Task: estimate the r2SCAN+rVV10 result for monoclinic TlSO₂Cl (P2₁).
Answer: E_above_hull 71 meV atom⁻¹, cohesion energy 3.59 eV/atom, density 4.40 g/cm³ and heat of formation with spin-orbit effects included -1.064 eV/atom

Q: What does r²SCAN give for BeGeP2 (I-42d)?
A: The E_above_hull is 0.0 meV atom⁻¹, the cohesion energy is 3.95 eV/atom and the density is 3.41 g/cm³.

Task: estimate the r2SCAN+rVV10 result for trigonal KCdIrCl₆ (P312).
Answer: E_above_hull 29 meV atom⁻¹, cohesion energy 3.29 eV/atom, density 3.80 g/cm³ and heat of formation with spin-orbit effects included -1.328 eV/atom

Q: What does r2SCAN+U give for tetragonal NaCa₂PuF₈ (I4/mmm)?
A: The E_above_hull is 6 meV atom⁻¹ and the density is 4.97 g/cm³.

Q: What does r²SCAN give for orthorhombic Na₅AlO₄ (pentasodium aluminate) (Pmmn)?
A: The E_above_hull is 7 meV atom⁻¹, the cohesion energy is 4.01 eV/atom and the density is 2.52 g/cm³.

Task: estimate the r2SCAN+rVV10 result for monoclinic KTl₃U₂S₆ (C2/m).
Answer: E_above_hull 40 meV atom⁻¹, cohesion energy 4.47 eV/atom, density 6.60 g/cm³ and heat of formation with spin-orbit effects included -1.224 eV/atom

Q: What does r²SCAN give for monoclinic Cs₃ScF₆ (cesium hexafluoroscandate) (P2₁/c)?
A: The E_above_hull is 0.0 meV atom⁻¹, the cohesion energy is 4.68 eV/atom and the density is 4.19 g/cm³.

Q: What does r²SCAN give for La2ScRhO6 (P21/c)?
A: The E_above_hull is 0.0 meV atom⁻¹, the cohesion energy is 6.56 eV/atom and the density is 6.76 g/cm³.

Task: estimate the r²SCAN result for RbBa(BF4)F2 (P1).
Answer: E_above_hull 66 meV atom⁻¹, cohesion energy 5.08 eV/atom and density 3.97 g/cm³

Q: What does r2SCAN+U give for SrNiTeO6 (P312)?
A: The E_above_hull is 5 meV atom⁻¹, the density is 5.17 g/cm³ and the heat of formation with spin-orbit effects included is -1.648 eV/atom.

Task: estimate the r2SCAN+rVV10 result for triclinic C₂₃H₃₄O₃ (P1).
Answer: E_above_hull 109 meV atom⁻¹, cohesion energy 4.62 eV/atom and density 1.27 g/cm³

Q: What does r2SCAN+rVV10 give for tetragonal Rb₃Ca₂Cl₇ (I4/mmm)?
A: The E_above_hull is 21 meV atom⁻¹, the cohesion energy is 3.91 eV/atom and the density is 2.57 g/cm³.

Task: estimate the r2SCAN+rVV10 result for Cs2PbZn2Se4 (C2/m).
Answer: E_above_hull 18 meV atom⁻¹, cohesion energy 3.13 eV/atom, density 5.63 g/cm³ and heat of formation with spin-orbit effects included -1.008 eV/atom

Q: What does r2SCAN+U give for KSrPuCl6 (P-31c)?
A: The E_above_hull is 43 meV atom⁻¹ and the density is 3.16 g/cm³.

Q: What does r2SCAN+rVV10 give for triclinic C₃₀H₂₄CoN₄O₈ (P1̄)?
A: The E_above_hull is 169 meV atom⁻¹, the cohesion energy is 5.27 eV/atom and the density is 1.65 g/cm³.

Q: What does r2SCAN+rVV10 give for Rb2LiSrBr5 (Cmc21)?
A: The E_above_hull is 17 meV atom⁻¹, the cohesion energy is 3.48 eV/atom and the density is 3.66 g/cm³.

Task: estimate the r²SCAN result for LuVO4 (P4/nbm).
Answer: E_above_hull 75 meV atom⁻¹, cohesion energy 6.57 eV/atom and density 7.18 g/cm³
As measured, LuVO4 (zircon type, I41/amd) has a density of 6.23 g/cm³.

Task: estimate the r2SCAN+rVV10 result for trigonal MnAt₂ (P3̄m1).
Answer: E_above_hull 0.0 meV atom⁻¹, density 7.27 g/cm³ and heat of formation with spin-orbit effects included -0.448 eV/atom

Q: What does r2SCAN+rVV10 give for rhombohedral PuSnAsO (R3̄m)?
A: The E_above_hull is 0.0 meV atom⁻¹, the cohesion energy is 5.00 eV/atom, the density is 8.52 g/cm³ and the heat of formation with spin-orbit effects included is -1.717 eV/atom.

Task: estimate the r²SCAN result for monoclinic Na₂Tl₂OsO₆ (C2/m).
Answer: E_above_hull 35 meV atom⁻¹, cohesion energy 4.08 eV/atom, density 7.20 g/cm³ and heat of formation with spin-orbit effects included -1.194 eV/atom

Task: estimate the r2SCAN+rVV10 result for monoclinic PmSCl (P2₁/c) (remark: 4f levels left out).
Answer: E_above_hull 7 meV atom⁻¹ and density 4.47 g/cm³

Task: estimate the r2SCAN+rVV10 result for orthorhombic C₂H₈CdCl₂N₄S₂ (Pmn2₁).
Answer: E_above_hull 72 meV atom⁻¹, cohesion energy 3.80 eV/atom and density 2.37 g/cm³

Task: estimate the r²SCAN result for monoclinic Sr₂ScPuO₆ (P2₁/c).
Answer: E_above_hull 0.0 meV atom⁻¹, cohesion energy 6.17 eV/atom, density 6.56 g/cm³ and heat of formation with spin-orbit effects included -3.415 eV/atom

Task: estimate the r2SCAN+rVV10 result for AuAlSe2 (P42/m).
Answer: E_above_hull 66 meV atom⁻¹, cohesion energy 3.82 eV/atom, density 5.77 g/cm³ and heat of formation with spin-orbit effects included -0.562 eV/atom

Q: What does r2SCAN+rVV10 give for CsAgHfSe3 (P21/m)?
A: The E_above_hull is 0.0 meV atom⁻¹, the cohesion energy is 4.39 eV/atom, the density is 6.47 g/cm³ and the heat of formation with spin-orbit effects included is -1.267 eV/atom.

Task: estimate the r2SCAN+rVV10 result for trigonal K₆TlBr₈ (P3̄1m).
Answer: E_above_hull 70 meV atom⁻¹, cohesion energy 2.98 eV/atom, density 3.41 g/cm³ and heat of formation with spin-orbit effects included -1.650 eV/atom

Task: estimate the r2SCAN+rVV10 result for triclinic C₇H₅KO₅S (P1̄).
Answer: E_above_hull 168 meV atom⁻¹, cohesion energy 5.11 eV/atom and density 1.93 g/cm³

Task: estimate the r²SCAN result for La4N2Se2S (C2/m).
Answer: E_above_hull 21 meV atom⁻¹, cohesion energy 5.84 eV/atom and density 5.79 g/cm³

Q: What does r2SCAN+U give for Cs4U3Si4O17 (Cm)?
A: The E_above_hull is 0.0 meV atom⁻¹ and the density is 5.39 g/cm³.

Task: estimate the r2SCAN+rVV10 result for rhombohedral FrRb₂Au₃P₂ (R3̄m).
Answer: E_above_hull 0.0 meV atom⁻¹, density 7.44 g/cm³ and heat of formation with spin-orbit effects included -0.562 eV/atom

Task: estimate the r²SCAN result for HfTiO4 (Cmmm).
Answer: E_above_hull 61 meV atom⁻¹, cohesion energy 7.24 eV/atom, density 7.01 g/cm³ and heat of formation with spin-orbit effects included -3.502 eV/atom
In the lab, HfTiO4 (Pbcn) shows a density of 7.21 g/cm³. In the lab, HfTiO4 (orthorhombic alpha-PbO2 type, disordered, Pbcn) shows a formation enthalpy of -2034 kJ/mol, or -3.513 eV/atom (powder, 298 K, oxide-melt solution calorimetry with tabulated oxide enthalpies).

Task: estimate the r2SCAN+rVV10 result for FrHgI3 (C2/m).
Answer: E_above_hull 7 meV atom⁻¹, density 5.84 g/cm³ and heat of formation with spin-orbit effects included -0.908 eV/atom